Simulation summary

CaAu [Cmcm, #63]; r2SCAN; volume 25.2 Å³/atom
Tl2Cd2(SO4)3 [P213]; PBE0; volume 15.3 Å³/atom; vs measured: volume = 14.69 Å³/atom (diffraction)
Ti2CuSn [Ama2, #40]; r2SCAN; volume 17.0 Å³/atom
Ga3GeSe2 [Immm, #71]; PBEsol; volume 19.5 Å³/atom
YScPt2 [P4/mmm]; r2SCAN; volume 19.4 Å³/atom
CuAlSnSe4 [I-4, #82]; PET-OMAD-S (machine-learned potential); volume 24.2 Å³/atom
LaPt2 [P6/mmm]; r2SCAN; volume 23.0 Å³/atom; vs measured: LaPt2 (Fd-3m): volume = 19.43 Å³/atom (diffraction)
Yb2SiO4(CO3) [P-1, #2]; r2SCAN; volume 11.1 Å³/atom
Mg2ZnBN3 [P63/mmc, #194], -0.75% (0001) biaxial strain; r2SCAN; volume 11.9 Å³/atom
Y5Sb4 [Cmce, #64]; r2SCAN; volume 28.4 Å³/atom
Rh2O3(II)-type indium oxide; PET-OMAD-S (machine-learned potential); volume 12.4 Å³/atom; vs measured: In2O3 (R-3c): volume = 12.61 Å³/atom (diffraction)
Sr2HfPd3Sb4 [P-4m2, #115]; r2SCAN; volume 24.4 Å³/atom
Mn3Ga [Pm-3m, #221]; SevenNet-0 (machine-learned potential); volume 12.5 Å³/atom
Gd1.5Ho0.5Ti2O7 [Fd-3m, #227], disordered solid solution; r2SCAN (remark: The cell didn't keep the structure that is given, since the atoms of one kind of site moved 0.09 Å together, so its values are those of a distorted form); volume 11.9 Å³/atom
MgCd4Zn3S8 [P3m1], -0.8% uniaxial strain along [0001]; MACE-MPA-0 (machine-learned potential); volume 23.5 Å³/atom
Ag2PbNpCl8 [P-1, #2]; r2SCAN+rVV10; volume 27.0 Å³/atom
EuMg8Hg23Te32 [P-42m]; r2SCAN+rVV10; volume 34.8 Å³/atom
Cu(NH3)5F2·NH3 [P21, #4]; r2SCAN+rVV10; volume 7.3 Å³/atom
vanadium diselenide [C2/m, #12]; r2SCAN+rVV10; volume 20.6 Å³/atom
KLiTcCl6 [P-31c, #163]; r2SCAN+rVV10; volume 26.2 Å³/atom
T1-pentamolybdenum trisilicide; r2SCAN; volume 14.3 Å³/atom; vs measured: volume = 14.17 Å³/atom (diffraction)
Fr2PtS2 [Immm, #71]; r2SCAN+rVV10; volume 29.7 Å³/atom
Ba3O2(O2) [C2/m, #12]; r2SCAN; volume 19.5 Å³/atom
K2HgAuCl6 [C2/m, #12]; r2SCAN+rVV10; volume 27.8 Å³/atom